Computed values

HSE06 hybrid DFT gives monoclinic Mg₂Sc₂MoWO₈ (C2/m) ([010] axis strained uniaxially by -0.75%) (remark: not the ground state) a computed band gap of 1.85 eV.

G0W0 with spin-orbit coupling predicts that MgSc₂Se₄ spinel has a computed band gap of 2.57 eV. When it is measured, the band gap is 2.3 eV (powder, optical absorption).

HSE06 hybrid DFT gives monoclinic NaGa₂UBr₈ (P2/m) a computed band gap of 0.24 eV.

DFT-LDA gives RbTaO3 (Pm-3m) (on the lattice of KTaO3) a computed band gap of 2.10 eV.

CAM-B3LYP gives defect chalcopyrite HgGa₂Se₄ (r2SCAN+rVV10 optimized structure) a computed band gap of 4.26 eV. In experiments on it, the band gap is 1.95 eV (300 K, unpolarized, optical absorption).

HSE06 hybrid DFT predicts that orthorhombic SrAgNbO₄ (Cccm) has a computed band gap of 2.47 eV.

HSE06 hybrid DFT predicts that orthorhombic AlGaN₂ (Cmmm) has a computed band gap of 4.21 eV.

r2SCAN meta-GGA predicts that hexagonal LaMoGe₃ (P6₃/mmc) has a computed band gap of 0.00 eV.

optB88-vdW predicts that MoRh (P2/m) has a computed band gap of 0.00 eV. Experimentally, MoRh (phase not stated) has a band gap of 0 eV (a metal, no gap).

TM predicts that ScHf2Cu3 (P4/mmm) (on the lattice of ScHf2Rh3) (remark: doubtful: the cell isn't fully relaxed) has a computed band gap of 0.00 eV.

r2SCAN meta-GGA predicts that trigonal Cs₃CaNp₂O₉ (P3̄m1) has a computed band gap of 0.00 eV.

HSE06+D3(BJ) gives 1T-PdSe₂ (P3̄m1) (relaxed from the octahedral 1T phase) a computed band gap of 0.00 eV. In the lab, PdSe2 (layered pentagonal, Pbca) shows a band gap of 0.49 eV (300 K, photoconductor spectral response).